DFT results

Crystal  Space group  System  Theory  Theoretical minimum direct energy gap [eV]  measured
triclinic C8H16N2O8S2  #2  -0.5% [001] uniaxial strain  rVV10  3.159  -
NaCl-type thallium iodide  -  -  optB88-vdW  2.070  TlI (Cmcm): band gap = 2.8 eV
zinc-blende cadmium selenide  -  +2.4% (110) biaxial strain, out-of-plane dimension fixed  DFT-r2SCAN  0.850  unstrained CdSe (sphalerite, F-43m): band gap = 1.7 eV (300 K, direct)
monoclinic ordered LaSc1.5Ga0.5N3  #6  at the lattice parameters of Y2Sc3GaN6  DFT-HSE06  0.792  -
tetragonal ordered CaS0.5Se0.5  #123  +1.5% (001) biaxial strain, out-of-plane dimension fixed  TASK  3.696  -
SiGe  P-3m1  -  TASK  1.432  -
hexagonal ordered ZnW0.5Mo0.5N2  #187  -  B3LYP  2.712  -
orthorhombic BaLuCuS2Se  #63  at the lattice parameters of BaLaCuS2Se  DFT-HSE06  2.254  -
γ′-gallium selenide  -  biaxial ε∥ = -3%, (0001) plane  HSEsol  2.436  unstrained GaSe (phase not stated): smallest direct gap = 2.13 eV (single crystal, 10 K, direct, at zone centre, n=1 exciton energy plus binding energy, excitonic reflection spectrum)
trigonal ordered Cd0.125Mg0.875S0.75Se0.25  #156  -  LMBJ  3.734  -
tetragonal Na2HgSiSe4  #121  -  DFT-HSE06  2.074  -
triclinic C9H11NO3  #1  at 1 gigapascals  r2SCAN+D3(BJ)  3.702  -
tetragonal BaCa2InO4F  #140  -  DFT-HSE06  4.855  -
GaSCl  P21/m  -  rSCAN  3.545  -
CsPdO6Br  P312  -  GW (G0W0 from HSE06)  4.016  -
Sn2PtS4Se2  C2/m  +0.5% biaxial strain in the (100) plane  GW (G0W0 from HSE06)  2.167  -
rhombohedral ordered In0.25Ga0.75P0.75As0.25  #160  biaxial ε∥ = -1.5%, (0001) plane  evGW@r2SCAN  1.417  -
trigonal ScSiSe3  #162  -  r2SCAN+D3(BJ)+SOC  1.395  -
orthorhombic AgAlSTe  #24  -  DFT-r2SCAN  1.681  -
monoclinic Ca2MgN2  #12  +1% (001) biaxial strain, out-of-plane dimension fixed  AM05  0.251  -
rock-salt yttrium nitride  -  -  GW (G0W0 from r2SCAN)  1.259  smallest direct gap = 1.45 eV (powder, optical absorption edge)
trigonal AlBP2  #156  -  PBEsol+D3(BJ)  1.279  -
anti-K2NiF4-type K4OBr2  -  +2% [110] uniaxial strain  HSE06@PBE  2.482  -
monoclinic PNO  #9  -  DSH  9.117  -